DFT results

Tl₂(SeH)I (No. 11)
functional: r2SCAN+rVV10
V/N: 29.1 Å³/atom

orthorhombic PbCl₂
functional: DFT-r2SCAN
V/N: 26.7 Å³/atom
measured: volume = 25.91 Å³/atom (diffraction)

ZrAuIn (No. 216)
functional: DFT-r2SCAN
V/N: 22.5 Å³/atom

Co₂Al₃RuCu₂ (No. 107)
functional: DFT-PBEsol
remark: doubtful: it relaxed to a cell whose proportions differ from the given one's by over 8%
V/N: 12.2 Å³/atom